Calculated properties

According to DFT-HSE06, ilmenite NiTiO3 (R-3) (-1% uniaxial strain along [0001]) has a maximum atom-resolved spin moment of 1.718 Bohr magnetons, a strain energy Es of 0.805 meV atom⁻¹ and a uniaxial stress (tension positive) of -2.366 GPa. Experimentally, unstrained NiTiO3 (R-3) has an ordered moment of 2.25 μB (for Ni).